{"compound": "Cs3Ga4Al5", "space_group": "I-4m2", "method": "DFT (r2SCAN)", "smallest gallium–gallium separation d_min [Å]": 2.46, "first-neighbor distance r(Ga–Al) [Å]": 2.63, "first-neighbor distance r(Cs–Al) [Å]": 3.70, "smallest cesium–cesium separation d_min [Å]": 3.77}
{"compound": "MnFeB3", "space_group": "Cmcm", "method": "DFT (r2SCAN)", "smallest boron–boron separation d_min [Å]": 1.73, "first-neighbor distance r(Fe–B) [Å]": 2.11, "first-neighbor distance r(Mn–B) [Å]": 2.26}
{"compound": "ordered Mg0.5Zn0.5Te", "space_group": "Fdd2", "method": "PET-OMat-S+D3(BJ) (machine-learned potential)", "V/N [Å³ per atom]": 30.6}
{"compound": "Cd3Te2S", "space_group": "P3m1", "method": "HSE06 + spin-orbit coupling", "thermoelectric power of the undoped crystal at 600 K with density-of-states scattering [μV/K]": -572, "thermoelectric power of the undoped crystal at 900 K with density-of-states scattering [μV/K]": -396}
{"compound": "Pb2CdUO6", "space_group": "P21/c", "system": "holes", "method": "HSE06 + spin-orbit coupling", "maximum power factor divided by relaxation time at 300 K [×10¹⁰ W/(m K² s)]": 11, "maximum power factor divided by relaxation time at 600 K [×10¹⁰ W/(m K² s)]": 22, "maximum power factor divided by relaxation time at 900 K [×10¹⁰ W/(m K² s)]": 25}
{"compound": "ZrTaNb3", "space_group": "Cmcm", "method": "DFT (r2SCAN)", "absorptive part of the interband relative permittivity at 0.5 eV": 117, "absorptive part of the interband relative permittivity at 0.75 eV": 40, "absorptive part of the interband relative permittivity at 1 eV": 24, "absorptive part of the interband relative permittivity at 1.25 eV": 19, "absorptive part of the interband relative permittivity at 1.5 eV": 14, "absorptive part of the interband relative permittivity at 2 eV": 11}
{"compound": "La3O2Se2", "space_group": "C2/m", "method": "DFT (r2SCAN)", "μ_0M_s [T]": 0.052, "spin polarization ratio at the Fermi level [%]": 43}
{"compound": "FePaSi2O8", "space_group": "I-4m2", "method": "r²SCAN+U", "3p-projected electron count per Si site in the occupied bands": 0.8, "occupied Si 3p band center relative to the valence band maximum [eV]": -4.00, "2p-projected electron count per O site in the occupied bands": 5.0, "occupied O 2p band center relative to the valence band maximum [eV]": -2.46}
{"compound": "TaCl4F", "space_group": "I-4", "method": "DFT (r2SCAN)", "r2SCAN band gap before spin-orbit correction [eV]": 3.45}
{"compound": "Sr2InAl3", "space_group": "Cm", "method": "DFT (r2SCAN)", "maximum ρλ over the transport axes [×10⁻¹⁶ Ω m²]": 75.1}
{"compound": "V2Si2O7", "space_group": "P-1", "method": "DFT (r2SCAN)", "κ-weighted median phonon MFP (r2SCAN, BTE, 300 K) [nm]": 22.8, "4-phonon to total scattering rate ratio for heat-carrying modes (phonon BTE, r2SCAN, 300 K) [%]": 16.1}
{"compound": "CaOF", "space_group": "C2/m", "system": "+2.4% biaxial strain in the (001) plane", "method": "DFT (r2SCAN)", "remark": "doubtful", "mh* (harmonic average over directions) [m_e]": 7.454}
{"compound": "Hg2CdS3", "space_group": "Cc", "system": "holes", "method": "HSE06 + spin-orbit coupling", "maximum power factor divided by relaxation time at 300 K [×10¹⁰ W/(m K² s)]": 14, "maximum power factor divided by relaxation time at 600 K [×10¹⁰ W/(m K² s)]": 39, "maximum power factor divided by relaxation time at 900 K [×10¹⁰ W/(m K² s)]": 64}
{"compound": "GdOI", "space_group": "P4/nmm", "method": "hybrid DFT (HSE06)", "calculated Eg [eV]": 4.51}
{"compound": "W2Ru5Ir", "space_group": "Amm2", "method": "DFT (r2SCAN)", "tungsten 5d density of states at the Fermi energy per eV per tungsten atom": 0.43, "ruthenium 4d density of states at the Fermi energy per eV per ruthenium atom": 0.77, "iridium 5d density of states at the Fermi energy per eV per iridium atom": 0.45}
{"compound": "Li3GaP2", "space_group": "Cmce", "system": "start: r²SCAN", "method": "G₀W₀@r²SCAN", "smallest vertical quasi-particle gap at the G₀W₀ level with an r²SCAN reference [eV]": 2.35, "difference between the direct and fundamental band gaps (G0W0 from r2SCAN) [eV]": 0.00, "lab value": "band gap = 2.18 eV (powder, UV-Vis reflectance)"}
{"compound": "C20H24N2O14Rb2", "space_group": "P-1", "system": "(0 0 1) face, top layer H, then HO2, from the bulk band edges", "method": "r²SCAN+rVV10", "surface EA [eV]": 3.99}
{"compound": "a-Ti69N31", "method": "DFT (r2SCAN)", "remark": "a learned potential made the glass; some cells are partly ordered; this method failed its lab check", "thermal conductivity at 300 K [W/(m K)]": 4.12, "κe at 300 K [W/(m K)]": 3.33, "phonon thermal conductivity at 300 K [W/(m K)]": 0.79}
{"compound": "Ruddlesden–Popper Sr3Ti2O7", "system": "O self-interstitial", "method": "r²SCAN with HSE06 band edges", "spectral width of the emission at T = 300 K (h⁺ capture, initial q = -2) [eV]": 0.61}
{"compound": "YTa2Ga2", "space_group": "I4/mmm", "method": "DFT (r2SCAN)", "density of states at the Fermi level with spin-orbit coupling [per eV per atom]": 0.67}
{"compound": "Mg30ZnMnO32", "space_group": "P4/mmm", "method": "r²SCAN+U", "first-neighbor distance r(Mg–O) [Å]": 2.05, "first-neighbor distance r(Zn–O) [Å]": 2.07, "first-neighbor distance r(Mn–O) [Å]": 2.15}
{"compound": "Sc4CoCu3", "space_group": "P4/mmm", "method": "PBEsol+DMFT", "largest long-lived d-shell local moment in the paramagnetic state [μB]": 0.312, "largest equal-time local magnetic moment of any d shell [μB]": 1.424, "mass enhancement m*/m": 1.193}
{"compound": "KSc5Ir4Au2", "space_group": "P4/mmm", "method": "DFT (r2SCAN)", "net spin moment [μB per atom]": 0.00}
{"compound": "CoPt12Li3", "space_group": "P4/mmm", "method": "DFT (r2SCAN)", "remark": "doubtful: it includes the strain energy of another functional's geometry", "formation enthalpy [eV/atom]": -0.38}
{"compound": "Cu4Au4Ge", "space_group": "I4/mmm", "method": "DFT (r2SCAN)", "calculated Eg [eV]": 0.00}
{"compound": "cesium iodate (CsIO3)", "space_group": "Pmn21", "system": "at 300 K", "method": "DFT (r2SCAN)", "cubic force at classical thermal amplitudes (% of harmonic)": 19, "percentage contribution of four-phonon processes to the scattering of heat-carrying phonons": 17, "coherence contribution to lattice thermal conductivity in percent": 15}
{"compound": "rutile GeO2", "space_group": "P42/mnm", "system": "F on O's site next to N on O's site", "method": "hybrid DFT (HSE06)", "(1+/0) CTL above the VBM [eV]": 1.68, "(1+/0) CTL below the CBM [eV]": 2.06}
{"compound": "V3CP", "space_group": "Cmcm", "method": "DFT (r2SCAN)", "V/N [Å³ per atom]": 11.2}
{"compound": "Na2S", "space_group": "Pnma", "method": "diffusion Monte Carlo on cohesion (with LDA's fixed nodes, against r²SCAN+rVV10)", "change in cohesive energy on going from DFT to diffusion QMC [eV/atom]": -0.06}
{"compound": "ZnMn2O4", "space_group": "Fddd", "method": "r²SCAN+U", "formation enthalpy [eV/atom]": -1.97, "lab value": "ZnMn2O4 (hetaerolite, I41/amd): formation enthalpy = -1337 kJ/mol, or -1.9796 eV/atom (298.15 K)"}
{"compound": "antifluorite Li2Te", "space_group": "Fm-3m", "method": "DFT (r2SCAN)", "net spin moment [μB per atom]": 0.00}
{"compound": "BaSc2O(BO3)2", "space_group": "R32", "method": "DFT (r2SCAN)", "maximum Pockels coefficient r_max [pm/V]": 2.73, "max. electro-optic FOM (n³r) [pm/V]": 11.7, "max. EO figure of merit n³r/εr (εr parallel to the field) [pm/V]": 1.79}